Simulation summary

At the DFT (PBE) level, antifluorite Be2B shows a bulk modulus B of 147 GPa. Experiment gives it a bulk modulus of 124 GPa (298 K, adiabatic).

At the HSE06 hybrid DFT level, Cs2HfCl6 (space group Fm-3m) shows a theoretical min. direct gap of 5.53 eV. As measured, it has an optical gap of 5.6 eV (powder, photoluminescence excitation maximum of the intrinsic 375 nm emission).

According to WC, rock-salt ScN (space group Fm-3m) has an average DOS within approximately ±0.2 eV of the Fermi level of 0.029 states/eV per atom.

According to DFT (PBEsol), tetragonal Au (space group #139) has a phonon-induced electrical resistivity parallel to the basal plane at room temperature of 2.398 μΩ·cm, a phonon resistivity ρph parallel to c at room temperature of 2.357 μΩ·cm, an electron-phonon coupling strength λ of 0.164 and a 300 K electron mean free path of 36.44 nm. Experimentally, Au (Fm-3m) has a resistivity of 2.35 μΩ cm (bulk) and an electron–phonon coupling constant of 0.13 (femtosecond pump-probe reflectivity). Experimentally, Au (fcc, Fm-3m) has a resistivity of 2.2 μΩ cm (293 K).

According to r2SCAN meta-GGA, monoclinic KFe3O6 (space group #12) has a magnetisation μ_0M computed with the r²SCAN functional of 0.00 T.

At the PET-OMat-S (machine-learned potential) level, tetragonal Al3P2As (space group #119) shows an elastic constant C44 of 56.25 GPa, a Poisson's ratio from the Hill-averaged bulk and shear moduli of 0.261, a Vickers hardness (empirical model) of 6.631 GPa, a vL (polycrystal) of 6.991 km/s, a shear sound speed (polycrystalline) of 3.978 km/s and a θD from the mean sound velocity of 471.8 K.

According to r2SCAN meta-GGA, HoAg2In (space group Fm-3m) has a formation energy per atom of -0.41 eV per atom.

At the SevenNet-l3i5 (machine-learned potential) level, orthorhombic W2IrAg (space group #25) shows an average volume per atom of 15.9 Å³ per atom.

According to PET-OMAD-S (machine-learned potential), L10 AuCu (space group P4/mmm) has an average volume per atom of 14.2 Å³ per atom. Experimentally, AuCu (P4/mmm) has a volume of 14.39 Å³/atom (diffraction).

According to Boltzmann equation in r²SCAN+rVV10, monoclinic ZrNI (space group #14) (temperature: 300) has an average lattice thermal conductivity at room temperature from the Boltzmann transport equation with r2SCAN of 5.83 W/m·K.

At the scattering in proportion to the density of states in r²SCAN level, K2CuP (space group Cmcm) (temperature: 300, doping: 20) shows a S (n-type, 10²⁰ cm⁻³, 300 K, τ ∝ 1/DOS) of -40 μV K⁻¹ and a p-type Seebeck coefficient S (10²⁰ cm⁻³, 300 K, DOS-proportional scattering) of 148 μV K⁻¹.

At the r2SCAN meta-GGA level, vacancy-ordered double perovskite Cs2SnI6 (-1% uniaxial strain along [001]) shows a ρ_calc of 4.599 g cm⁻³, a ⟨dNN⟩ of 3.171 angstrom, a shortest I nearest-neighbour distance of 2.880 angstrom, a distance from I to its farthest first-shell neighbor of 2.887 angstrom and a mean ε_trans of 0.383 %.

According to vdW-DF-cx, pilsenite (Bi4Te3) (space group #166) has a ρ_calc of 8.57 g cm⁻³ and a DOS(EF) of 0.02 per eV per atom. When it is measured, the density is 8.45 g/cm³ (pilsenite).

According to DFT (PBE), the Mo_Fe defect in tetragonal BaFeCoAs2 (space group #119) (1 in 5) has a substitution energy E_sub of 0.29 eV.

According to r2SCAN meta-GGA, AlP2 (space group Pa-3) has a formation energy per atom of -0.26 eV per atom.

According to the RPA on the volume (on PBEsol's orbitals), Li2MgTiO4 (space group P4/nmm) has a volume in the random-phase approximation of 8.83 Å³ per atom.

According to r2SCAN meta-GGA, orthorhombic NaEuW2O6 (space group #44) has a theoretical E_gap of 0.00 eV.

According to PBE+D3, chalcopyrite AgAlTe2 has an average volume per atom of 30.8 Å³ per atom. When it is measured, the volume is 29.31 Å³/atom (diffraction).

According to DFT (PBEsol), rocksalt LaS has a theoretical E_gap of 0.00 eV. In the lab, LaS (Fm-3m) shows a band gap of 0 eV (a metal, no gap).

According to DFT-LDA, rhombohedral GaAlN2 (space group #166) has a theoretical E_gap of 2.45 eV.

At the r2SCAN meta-GGA level, cubic KMoO3 (space group #221) shows a lowest of the three principal plasma energies of 5.08 eV, a solar absorptivity of a planar surface of 36 %, a plasmonic quality factor −ε1/ε2 at 633 nm of 3.89, a reflectivity R(λ = 633 nm) of 78 %, a T_vis (daylight, 10 nm thick film) of 97 % and a polarization-dependent reflectance difference (633 nm) of 0 points.

According to DFT (PBEsol), rhombohedral LiNiIrH7 (space group #160) has a ρ_calc of 6.20 g cm⁻³ and a DOS(EF) of 0.15 per eV per atom.

According to r²SCAN+U, tetragonal Sr2FeSbO6 (space group #87) has a largest site-resolved magnetic moment of 4.01 μ_B, a magnetic polarization J of 0.00 T and an energetic preference for ferromagnetism over the lowest-lying alternative ordering of -44 meV per magnetic atom.

At the r2SCAN meta-GGA level, cubic LiCl (space group #223) shows a ρ_calc of 1.38 g cm⁻³, a signed distance to the hull of all other phases (positive above) of 53 meV per atom and a crystal binding energy relative to isolated atoms of 3.45 eV per atom. Experimentally, LiCl (Fm-3m) has a cohesive energy of 162.6 kcal/mol, or 3.526 eV per atom (298 K). Experimentally, LiCl (phase not stated) has a density of 2.1244 g/cm³ (100 K).